DFT results

According to mBEEF, S on the N site (SN) (next to 1 As) in Mg₂AsN₃ in Cmc2₁, No. 36 (1 in 24) has a total spin magnetic moment of the cell of 0.999 μB and a maximum local spin moment of 0.215 μB.
At the r2SCAN meta-GGA level, Ag₄CuCl₅ in R3m, No. 160 shows an average volume per atom of 24.4 Å3/atom.
According to r2SCAN+U, a (100)-oriented Mn(PO₄)F surface in P1̄, No. 2 (outermost layer a half layer of Mn, subsurface F) has a local moment on the manganese atoms nearest the surface of 3.16 μB.
According to r2SCAN+rVV10, RbLi₂RuCl₈ in P1̄, No. 2 has a spacing between the uppermost valence band and the next one of like spin of 0.30 eV.
According to r2SCAN+U, Na₇Fe₃O₈ in P1̄, No. 2 has a total magnetic moment per atom of 0.00 μB/atom.
According to DFT (PBEsol), a thin film exposing the (001) face of TiCo (about 8 Å thick, with Ni for the outermost Co) has a density of electronic states g(E) within roughly 0.2 eV on either side of the Fermi level of 0.971 states/eV per atom.
According to r2SCAN+rVV10, C₁₂H₁₀O₄PbS₂ in C2/c, No. 15 has an average volume per atom of 11.0 Å3/atom.
At the r2SCAN meta-GGA level, CeCoPH in P4/nmm, No. 129 shows a shortest Co–P distance of 2.24 Å and a shortest Ce–H distance of 2.40 Å.
According to DFT (PBEsol), MnCoSi in P63/mmc has a ΔEf of -0.48 eV per atom.
According to r2SCAN+rVV10, P-3m1 Co2AlSi2(0001) on P63mc CdSe(11-20) (remark: this method failed a lab check: work of separation) has a work of interfacial separation of 0.882 J m⁻².
At the HSE06 hybrid DFT level, Sr on Hf's site next to Ta on Hf's site in HfZrO4 in Pc (an ordered alloy) shows a M_tot (q = -1) of 0 μB and a M_tot (q = -2) of 1 μB.
According to the study of adsorption in BEEF-vdW (on RPBE's structures), a (111)-oriented CoZn₂Al₄ surface in Cmcm, No. 63 (slab: large) has a σ_BEEF-vdW(ΔE_ads(Cl)) of 0.17 eV, a BEEF-vdW ensemble spread in ΔE_ads(OH) of 0.25 eV and a BEEF-vdW ensemble uncertainty in the adsorption energy difference between Cl and OH of 0.13 eV.
According to r2SCAN+rVV10, Al₃AsTe₃ in Cm, No. 8 has an elastic modulus c44 of 30.9 GPa, an elastic modulus c55 of 26.3 GPa, an elastic modulus c66 of 17.4 GPa, an elastic modulus c15 of -2.0 GPa, an elastic modulus c25 of 5.7 GPa and an elastic modulus c35 of -10.6 GPa.
Experimentally, FeB (Pnma) has a saturation moment per atom of 0.55 μB (beta-FeB type, 4 K, magnetometry). According to B3LYP, beta-FeB in Pnma has a total magnetic moment per atom of 1.41 μB/atom.
According to r2SCAN with spin–orbit coupling, ordered Bi₂Se₀.₅S₂.₅ in C2/m, No. 12 (remark: The undoped crystal's own electrons and holes change the coefficient by 10 μV/K or more up to 10¹⁸ per cm³ at 300 K, up to 10²⁰ at 600 K and up to 10²⁰ at 900 K, and the second set's often at heavier doping and lower temperature too. Those values, of which some even have their sign reversed, hang on the gap, and on giving electrons and holes the same relaxation time. r2SCAN usually makes a gap too narrow. HSE06 gives these bands a gap of 0.44 eV) has a smallest eigenvalue of the σ/τ tensor at zero doping and 300 K of 0.0053 ×10¹⁸ per Ω m s, a smallest eigenvalue of the σ/τ tensor at zero doping and 600 K of 0.14 ×10¹⁸ per Ω m s and a smallest eigenvalue of the σ/τ tensor at zero doping and 900 K of 0.54 ×10¹⁸ per Ω m s.
At the r2SCAN meta-GGA level, Sc₂MnRu₅B₂ in P4/mbm, No. 127 shows a ρ × λ (worst axis) of 21.8 ×10⁻¹⁶ Ω m² and a transport spin polarization of -11 %.
At the r2SCAN+rVV10 level, bismuth diselenide in C2/m, No. 12 shows a Bi RMS displacement per axis at 298 K of 0.130 Å and a Se RMS displacement per axis at 298 K of 0.117 Å.
At the r2SCAN meta-GGA level, a neutral missing Mn atom (VMn) in manganese tetraboride in Pnnm, No. 58 (Mn-rich) shows a formation energy of 3.31 eV.
According to r2SCANh, rhombohedral copper scandium oxide has a ΔEf of -2.64 eV per atom.
According to r2SCAN meta-GGA, Sc₄CoAg in F4̄3m, No. 216 has an electric field gradient Vzz at Co of 6.40 ×10²¹ V/m², an EFG asymmetry (Co) of 0.00, a magnitude of the Co quadrupole coupling constant of 65.0 MHz, a highest Co NQR frequency of 13.9 MHz, an electric field gradient Vzz at Ag of -2.61 ×10²¹ V/m² and an EFG asymmetry (Ag) of 0.00.
According to r2SCAN meta-GGA, La₂YZrP₄ in P2/m, No. 10 has an electric field gradient Vzz at Y of 0.76 ×10²¹ V/m², an EFG asymmetry (Y) of 0.66, an electric field gradient Vzz at Zr of -1.43 ×10²¹ V/m², an EFG asymmetry (Zr) of 0.80, a magnitude of the Zr quadrupole coupling constant of 6.10 MHz and a highest Zr NQR frequency of 1.67 MHz.
According to HSE06 hybrid DFT, C8H12CdN8O4 in P21/c has a theoretical Eg of 4.03 eV.
According to r2SCAN meta-GGA, NH₄RbSO₄ in Pnma, No. 62 has a number of electrons in occupied 4p states per Rb atom of 6.0, a VBM-referenced center of mass of the occupied Rb 4p partial DOS of -8.50 eV, a number of electrons in occupied 2p states per N atom of 4.2, a VBM-referenced center of mass of the occupied N 2p partial DOS of -7.03 eV, a number of electrons in occupied 1s states per H atom of 0.5 and a VBM-referenced center of mass of the occupied H 1s partial DOS of -7.17 eV.
According to r2SCAN+D3(BJ), a two-dimensional crystal of BaBi₂O₄ in R3̄m, No. 166 (2 layers) has a harmonic mean of the directional hole effective masses of 0.847 m_e.
At the r2SCAN+rVV10 level, Rb₂LiInAs₂ in Ibam, No. 72 shows a formation energy relative to the convex hull of 13 meV atom⁻¹, a cohesion energy of 2.70 eV per atom and a ρ of 4.30 g/cc.
According to HSE06 hybrid DFT, MnH₂CPO₆ in C2/m, No. 12 has an optical permittivity ε_opt of 2.57, a refractive index (RI) of 1.60, an optical anisotropy Δn of 0.099, a R (below Eg) of 0.054 and an electronic polarizability of 9.50 Å³ per formula unit.
At the r2SCAN+rVV10 level, Ni₃PtSe₈ in R3̄m, No. 166 shows an imaginary part of the interband dielectric function at 3 eV of 10 and an imaginary part of the interband dielectric function at 5 eV of 4.4.
At the r2SCAN meta-GGA level, Hf₂SeS₂ in Immm, No. 71 shows an absorption cross section per unit volume of a small sphere in water from 400 to 700 nm of 21 μm²/μm³ and an absorption cross section per unit volume of a small sphere in water from 700 to 1350 nm of 12 μm²/μm³.
According to r2SCAN meta-GGA, La₃ZnAl₃ in C2/m, No. 12 has an average Bader charge of La of 1.18 e, an average Bader charge of Zn of -1.06 e and an average Bader charge of Al of -0.83 e.
According to r2SCAN meta-GGA, Sr5Mg4NiMn6Pt4O30 in C2/m has a ΔEf of -2.11 eV per atom.
At the HSE06 hybrid DFT level, Ni2CuAl in P4/mmm shows a density of electronic states g(E) within roughly 0.2 eV on either side of the Fermi level of 0.174 states/eV per atom and a mean magnitude of the group velocity on the Fermi surface of 6.374 10⁵ m/s.
According to r2SCAN+U+rVV10, K₂PbMnBr₆ in R3̄, No. 148 has an effective mass of electrons in the (001) plane of 1.1 m_e and a me* along c of 1.1 m_e.